Task: estimate the r²SCAN result for the NiSc (110) surface (Pm-3m, #221) (NM calculation).
Answer: work function φ 3.59 eV

Task: estimate the r2SCAN+U result for infinite-layer FeSrO2.
Answer: largest local moment 3.38 Bohr magnetons, saturation magnetization 0.00 T and FM stabilisation energy against the most favourable competing order -129.9 meV per magnetic atom
In experiments on it, the ordered moment is 3.6 μB (for Fe, at 10 K, by neutron diffraction, on a powder).

Q: What does r2SCAN+rVV10 give for TeO2 (P212121) (no spin)?
A: The crystallographic density Dx is 5.84 g/cc and the cohesion energy is 3.85 eV atom⁻¹.
Experiment gives TeO2 (P41212) a cohesive energy of 3.57 eV per atom (heats of formation). Experiment gives TeO2 (paratellurite, P41212) a density of 6.043 g/cm³ (from unit cell).

Q: What does PET-OMat-S (machine-learned potential) give for CuLi2Ge (F-43m, #216)?
A: The polycrystalline shear modulus in the Voigt-Reuss-Hill approximation is 42.05 GPa, the Young's modulus (Voigt–Reuss–Hill average) is 102.8 GPa, the C11 is 88.52 GPa, the C12 is 48.42 GPa, the C44 is 68.70 GPa and the VRH Poisson's ratio is 0.223.

Task: estimate the GGA-PBEsol result for hexagonal close-packed osmium (under biaxial strain of +1.6% in the (0001) plane).
Answer: electronic DOS in a window of about ±0.2 eV centered on the Fermi energy 0.601 states/eV per atom, ⟨vF⟩ 7.806 10⁵ m/s, ħω_p (directional average) 8.299 eV, unscreened plasma energy in the basal plane 7.709 eV, bare c-axis plasma frequency ωp,c 9.370 eV and direction-averaged ρλ 5.680 10⁻¹⁶ Ω m²

Q: What does r²SCAN give for InZnTi4C2 (P-6m2, #187)?
A: The net spin moment is 0.00 μ_B/atom.

Q: What does vdW-DF-C09 give for Ga2Au (Fm-3m, #225) (under biaxial strain of -1.5% in the (001) plane)?
A: The electronic DOS in a window of about ±0.2 eV centered on the Fermi energy is 0.317 states/eV per atom, the ⟨vF⟩ is 11.39 10⁵ m/s and the average in-plane stress (tensile positive) is -0.798 GPa.

Q: What does r2SCAN+rVV10 give for RbK2As (Fm-3m)?
A: The crystallographic density Dx is 3.02 g/cc, the energy relative to competing phases is -1 meV per atom and the cohesion energy is 1.89 eV atom⁻¹.

Task: estimate the r²SCAN result for Rh2LaP2 (I4/mmm, #139).
Answer: E_form -1.16 eV atom⁻¹

Q: What does GGA-PBE give for Fe3Na2Cl8 (R3m, #160)?
A: The volume per atom is 22.8 Å³ per atom.

Task: estimate the r2SCAN+rVV10 result for BaPbHf2S6 (Pmn21).
Answer: volume per atom 23.6 Å³ per atom

Task: estimate the PBE+D3(BJ) result for a two-dimensional structure of MoZrS4 (Pmma, #51) (1L nanosheet).
Answer: cleavage energy 0.50 J/m²

Q: What does r²SCAN give for Nb2WO7 (I-4m2) (remark: the magnetic order is undecided)?
A: The net spin moment is 0.13 μ_B/atom.

Q: What does GW (G0W0@PBE) give for hexagonal diamond silicon?
A: The theoretical E_gap is 0.95 eV.
Measurements on Si (P63/mmc) find a band gap of 1.2 eV (4-layer polytype, optical transmission).

Task: estimate the HSE result for CsAlF4 (I41/a).
Answer: theoretical E_gap 9.27 eV

Task: estimate the PBEsol+DMFT at 600 K with a fixed double counting result for SnCo2Li (Fm-3m, #225) (double counting: fixed, kelvin: 600).
Answer: magnetic-ion PDOS normalized to the total DOS at the poorer DMFT gap edge (0 when the gap is absent or determined by a wide band) 0.0 % and mean long-time local moment on cobalt in dynamical mean-field theory 0.3 Bohr magnetons